DFT results

With DFT (r2SCAN), we obtain for lacunar spinel AlV4S8 in F-43m an on-site magnetic moment m_V of 1.15 Bohr magnetons.
With r2SCAN+U, we obtain for GeV2O4F2 in Pnma a Ge 4s orbital occupancy per atom of 0.5, a germanium 4s band centre (filled states only, valence band top at zero) of -8.91 eV, a Ge 4p orbital occupancy per atom of 0.9, a germanium 4p band centre (filled states only, valence band top at zero) of -5.93 eV, a V 3d orbital occupancy per atom of 3.0 and a vanadium 3d band centre (filled states only, valence band top at zero) of -2.35 eV.
With hybrid DFT (HSE06), we obtain for BiTaO4 (bismuth tantalate) in Cm a mean atomic volume of 15 Å^3/atom. Measurements on BiTaO4 (Pnna) find a volume of 13.72 Å³/atom (diffraction).
With DFT (r2SCAN), we obtain for MnNi12In3 in P4/mmm a Mn 3d PDOS at EF (states/eV/Mn atom) of 0.33, a Ni 3d PDOS at EF (states/eV/Ni atom) of 0.65, an In 5s PDOS at EF (states/eV/In atom) of 0.11 and an In 5p PDOS at EF (states/eV/In atom) of 0.17.
Calculations on LiAc3Co2O9 in P-3m1 with r2SCAN+U shifted to the HSE06 gap yield a calculated E_onset − Eg of 0.40 eV, a direct absorption edge (α = 10 μm⁻¹) of 2.78 eV, a direct optical absorption coefficient α at λ = 589 nm of 0.00 per μm and a maximum theoretical PV efficiency for a 0.5-micrometer-thick absorber (direct absorption only) of 8.2 %.
Calculations on the (1 0 0) facet of Ti3MoC4 in I4/mmm (10.7 Å film) with DFT (r2SCAN) yield a DOS within ~0.2 eV of EF of 0.286 states/eV per atom.
With r2SCAN+rVV10, we obtain for IrNi4 in I4/mmm (remark: doubtful) a μ_orb of the most magnetic element of 0.055 Bohr magnetons.
With r2SCANh, we obtain for delafossite AgScO2 in R-3m a mean atomic volume of 14 Å^3/atom.
With r2SCAN with HSE06 band edges, we obtain for a Li self-interstitial in ilmenite-type LN in R-3 (in the growth that favours it most) (remark: further charges may be stable) a defect formation energy at the valence band maximum (q = +1) of -3.55 eV and a defect formation energy at the valence band maximum (q = 0) of 1.05 eV.
With r2SCAN with HSE06 band edges, we obtain for a Mg substitutional on Sc in ScF3 (scandium trifluoride) in Pm-3m (remark: further charges may be stable) a PL band width W(300 K) for electron capture by the 0 state of 0.90 eV.
Calculations on Ba2La3Si7 in P-62m with DFT (r2SCAN) yield a DOS at the Fermi level of 0.52 per eV per atom.
Calculations on the (1 0 0) facet of BaPtGe3 in I4mm (4.6 Å film) with PET-OMAD-S (machine-learned potential) yield a surface formation energy of 0.7 J/m2.
Calculations on Sr2Au4In2Al in I4/mmm with DFT (r2SCAN) yield an absorption cross section per particle volume (C_abs/V) for a small sphere immersed in water, 400 to 700 nm of 23 μm²/μm³ and an absorption cross section per particle volume (C_abs/V) for a small sphere immersed in water, 700 to 1350 nm of 3.6 μm²/μm³.
With MACE-MPA-0+D3(BJ) (machine-learned potential), we obtain for half-Heusler ZrRhBi a longitudinal wave velocity of the polycrystalline aggregate of 4.707 km s⁻¹, a polycrystalline shear wave velocity of 2.399 km s⁻¹ and a θD^el of 287.3 K.
Calculations on Zr6RhAu in Pm-3 with DFT (r2SCAN) yield a mean atomic volume of 20 Å^3/atom.
Calculations on an O monovacancy in BiAsO4 (bismuth(III) arsenate) in P2_1/c (site 4e at 0.36 0.6 0.03, in the growth that favours it most) with r2SCAN with HSE06 band edges yield a formation energy ΔEf with the Fermi level at the center of the bandgap of 0.72 eV.
With r2SCAN+rVV10, we obtain for C22H36MnN6O12 in P-1 a Mn-site Vzz of 5.41 ×10²¹ V/m², a quadrupole asymmetry parameter for manganese of 0.85, an abs(CQ) for Mn of 43.2 MHz and a highest-frequency Mn NQR line of 11.7 MHz.
With r2SCAN+rVV10, we obtain for La2NI3 in C2/m (at 300 K) a frequency below which phonons contribute 50% of κL of 35 cm-1 and a frequency below which phonons contribute 90% of κL of 103 cm-1.
Calculations on melt-quenched amorphous La2O3-doped TiO2 (24.2 mol% La2O3) with r2SCAN+rVV10 (remark: a learned potential made the glass) yield a vibrational specific heat (harmonic, T = 100 K) of 0.200 J/(g K), a vibrational specific heat (harmonic, T = 150 K) of 0.302 J/(g K), a vibrational specific heat (harmonic, T = 200 K) of 0.379 J/(g K), a vibrational specific heat (harmonic, T = 250 K) of 0.436 J/(g K), a vibrational specific heat (harmonic, T = 300 K) of 0.477 J/(g K) and a vibrational specific heat (harmonic, T = 400 K) of 0.529 J/(g K).
With DFT (r2SCAN), we obtain for ordered Sc0.5Al0.5N in P4/mmm (+2.4% biaxial strain in the (001) plane) a strain energy of 14.74 meV atom⁻¹ and an avg. in-plane stress (+ = tension) of 9.532 GPa.
With r2SCAN + spin-orbit coupling, we obtain for electrons in Ba3Ge6O9N4 in P3 a thermopower at 900 K for a doping level of 1e+18 cm⁻³ of -521 uV/K, a thermopower at 900 K for a doping level of 1e+19 cm⁻³ of -325 uV/K and a thermopower at 900 K for a doping level of 1e+20 cm⁻³ of -147 uV/K.
Calculations on Y5Nb2O12 in C2/m with DFT (r2SCAN) yield a 44 component of the elastic stiffness tensor in Voigt notation of 59.3 GPa, a 55 component of the elastic stiffness tensor in Voigt notation of 77.4 GPa, a 66 component of the elastic stiffness tensor in Voigt notation of 60.8 GPa, a 15 component of the elastic stiffness tensor in Voigt notation of -4.8 GPa, a 25 component of the elastic stiffness tensor in Voigt notation of 2.0 GPa and a 35 component of the elastic stiffness tensor in Voigt notation of 2.4 GPa.
With DFT (r2SCAN), we obtain for SrB2C2 in I4/mcm a static dielectric constant ε0 of 18.
With r2SCAN with HSE06 band edges, we obtain for a C substitutional on N in LaMg2NbN4 in Pmn2_1 (site 2a at 0 0.14 0.53) a PL band width W(300 K) for electron capture by the 0 state of 0.44 eV.